DFT results

Cu-Ga compound Cu18Ga [R-3] | r2SCAN | formation energy: -0.02 eV/atom
LiSr2NH2 [Pnma], (001) surface, ending in H (out of LiH) over Li (out of LiH) and Sr | r2SCAN | filled surface states above valence top: 0.15 eV | tensile surface stress averaged over directions: -0.3 N/m
Hf-Ni-Pd-Pt compound HfNiPdPt [Pmmm] | r2SCAN | formation energy: -0.84 eV/atom
LaYAl2O6 (lanthanum yttrium aluminum oxide) [Pmn21] | HSE06 | theoretical band gap: 6.24 eV
BaRaPb2F8 (barium radium lead fluoride) [P4/mmm] | PBEsol | hole mass (harmonic mean over directions): 2.668 m_e | shear modulus (Hill average): 23.57 GPa | Young's modulus (Hill average): 63.25 GPa | highest zone-centre vibration of the computed cell: 323.4 cm⁻¹ | energy of mixing from BaRa3F8 and BaPb3F8 in the Pm-3m structure: 8.601 meV/atom | Poisson's ratio (Hill average): 0.342
Sr2YOsO6 [P21/c] | r2SCAN | largest spin moment within a sphere: 1.37 μB | mean spin splitting in the top 1 eV of filled states: 0.010 eV | mean spin splitting in the bottom 1 eV of empty states: 0.010 eV | best other order less best altermagnet: -0.5 meV per magnetic atom; vs observed: ordered moment 1.91 μB (for Os, by neutron diffraction)
KTlO (potassium thallium oxide) [C2/m], T = 300 K | r²SCAN+rVV10 | cubic forces at classical thermal displacements percent of harmonic: 26 | four phonon percent of heat carrying phonons scattering: 7 | tunnelling percent of conductivity: 5
YbNi4Cd [F-43m], -2% biaxial strain in the (111) plane | PBEsol | lowest optical phonon at the zone centre (negative if imaginary): 128.3 cm⁻¹